DFT results

Task: estimate the r2SCAN result for YZrP2 [R-3m, no. 166].
Answer: lowest optical phonon at the zone centre (negative if imaginary) 142.2 cm⁻¹

Task: estimate the HSE06 result for La2ScInO6 [P2_1/c, no. 14] (external pressure of 6 GPa).
Answer: lattice constant a 8.071 Å, lattice constant b 5.630 Å, lattice constant c 5.797 Å, density 6.728 g/cm³, mean distance to the nearest neighbour 2.146 Å and shortest distance from La to its first shell of neighbours 2.354 Å

Task: estimate the r2SCAN result for La3ThPa2N6 [C2/m].
Answer: computed band gap 0.00 eV

Task: estimate the r2SCAN + SOC result for positive charge carriers (holes) in MgPtAu2O4 [P2/m, no. 10] (remark: The undoped crystal's own electrons and holes change the coefficient by 10 μV/K or more up to 10¹⁹ per cm³ at 300 K, up to 10¹⁹ at 600 K and up to 10²⁰ at 900 K, and the second set's often at heavier doping and lower temperature too. Those values hang on the gap, and on giving electrons and holes the same relaxation time. r2SCAN usually makes a gap too narrow. HSE06 gives these bands a gap of 0.75 eV).
Answer: highest power factor over relaxation time (with a coefficient of at least 100 microvolt per K, 600 K) 11 ×10¹⁰ W/(m K² s) and highest power factor over relaxation time (with a coefficient of at least 100 microvolt per K, 900 K) 26 ×10¹⁰ W/(m K² s)

Q: What does r2SCAN+rVV10 give for BaAuSbSe3 [P2_1/m, no. 11]?
A: The electron density of states mass is 0.96 m_e, the effective density of conduction states at 300 K is 2.3e+19 per cm³, the distance to the next conduction band is 0.35 eV, the hole mass is 1.1 m_e, the hole density of states mass is 2.7 m_e and the effective density of valence states at 300 K is 1.1e+20 per cm³.

Q: What does r2SCAN give for V2Pt9Al [P4/mmm]?
A: The sizes of spin moments (with spin-orbit coupling, V) is 1.46 μB.

Task: estimate the r2SCAN result for KEuBeF6 [P2_1/m, no. 11].
Answer: volume 13.6 Å³ per atom

Task: estimate the r2SCAN result for MgScZr [P4/nmm].
Answer: lattice constant a 3.239 Å, lattice constant c 13.38 Å, density 3.797 g/cm³ and mean distance to the nearest neighbour 3.150 Å

Task: estimate the HSE06 result for C2H10N2Nd2O16S4 [P-1, no. 2] (remark: 4f levels left out).
Answer: computed least direct gap 7.70 eV

Q: What does HSE06 + SOC give for conduction electrons in orthorhombic inverse perovskite Ca3SiO [Pnma, no. 62]?
A: The Seebeck coefficient at 900 K (doping 1e+18 per cm³) is -200 μV/K, the Seebeck coefficient at 900 K (doping 1e+19 per cm³) is -322 μV/K and the Seebeck coefficient at 900 K (doping 1e+20 per cm³) is -157 μV/K.

Q: What does r2SCAN give for a nearest-neighbor F_O–Sc_Hf pair in monoclinic hafnium oxide [P2_1/c, no. 14]?
A: The lowest energy found relative to the nearest pair (charge 0, 3.57 Å apart) is 0.32 eV, the lowest energy found relative to the nearest pair (charge 0, 3.73 Å apart) is 0.36 eV, the lowest energy found relative to the nearest pair (charge 0, 3.92 Å apart) is 0.34 eV, the lowest energy found relative to the nearest pair (charge 0, 4.28 Å apart) is 0.34 eV, the lowest energy found relative to the nearest pair (charge 0, 4.52 Å apart) is 0.33 eV and the lowest energy found relative to the nearest pair (charge 0, 4.77 Å apart) is 0.34 eV.

Task: estimate the HSE06 + SOC result for BiSbTe3 [P2/m, no. 10].
Answer: hole mass in the heaviest direction 0.29 m_e, hole density of states mass 0.79 m_e and effective density of valence states at 300 K 1.8e+19 per cm³
Experiment gives BiSbTe3 (R-3m) a hole mass of 0.14 m_e (single crystal, cyclotron mass, field normal to sample surface, p-type metallic sample, Shubnikov-de Haas oscillations).

Task: estimate the r2SCAN+rVV10 result for I4mm BaSrTi2O6(100) [perovskite (110)] on Fd-3m Si(110), fit 2.
Answer: work of separation 1.82 J/m², shortest distance across 1.70 Å and interface dipole -1.38 eV

Task: estimate the r2SCAN+rVV10 result for CsCl-type thallium iodide [Pm-3m, no. 221].
Answer: bulk modulus 24 GPa
When TlI (Cmcm) is measured, the bulk modulus is 17.1 GPa.

Task: estimate the r2SCAN+rVV10 result for amorphous 47.1ZnO·17.6Ga2O3·35.3SnO2 (remark: a learned potential made the glass).
Answer: harmonic heat capacity (100 K) 0.194 J/(g K), harmonic heat capacity (150 K) 0.284 J/(g K), harmonic heat capacity (200 K) 0.353 J/(g K), harmonic heat capacity (250 K) 0.405 J/(g K), harmonic heat capacity (300 K) 0.443 J/(g K) and harmonic heat capacity (400 K) 0.491 J/(g K)

Task: estimate the r2SCAN result for RbLaF4 [Pnma, no. 62].
Answer: gap slope with pressure 50.9 meV/GPa, computed gap slope with log volume -2.95 eV, computed least direct gap slope with log volume -3.00 eV and hydrostatic bulk modulus 58.0 GPa

Q: What does r2SCAN give for the (10-10) surface of cesium magnesium bromide [P6_3/mmc, no. 194] (film thickness 19.6 Å)?
A: The surface electron affinity is 1.04 eV.

Task: estimate the HSE06 result for the point defect Sn_Sb in CsSbPo2 [P2_1/c, no. 14].
Answer: transition level above valence band (+1/-1) 0.42 eV and transition level below conduction band (+1/-1) 0.32 eV

Q: What does phonons at Γ and the response to a field (r2SCAN+rVV10) give for Tl3AsSe3 [P213] (temperature: 600, bands: hse06, carriers: holes, doping: 19)?
A: The static permittivity, as AMSET was given it is 23.5 and the polar phonon's effective energy is 13 meV.

Task: estimate the r2SCAN result for NiAs-type NiBi [P63/mmc].
Answer: formation energy 0.02 eV per atom
Experiment gives NiBi (P63/mmc) a formation enthalpy of -7.41 kJ/mol (at 298 K, by solution calorimetry).

Task: estimate the r2SCAN result for InAl4SbAs4 [Imm2] (+1.5% biaxial strain in the (001) plane, other dimensions held) (remark: without LO-TO splitting).
Answer: highest zone-center phonon 360 cm⁻¹

Task: estimate the r2SCAN result for MgMoB4 [P6/mmm, no. 191].
Answer: absorption of a small sphere in water (400 to 700 nm) 17 μm²/μm³ and absorption of a small sphere in water (700 to 1350 nm) 5.1 μm²/μm³

Task: estimate the MACE-MPA-0 (machine-learned potential) result for CaAl2C2 [P-3m1, no. 164].
Answer: lowest optical phonon at the zone centre (negative if imaginary) 153.3 cm⁻¹

Q: What does LDA give for an ultrathin sheet of CaGe2P2 [R-3m, no. 166] (1-layer)?
A: The cleavage energy is 0.85 J/m².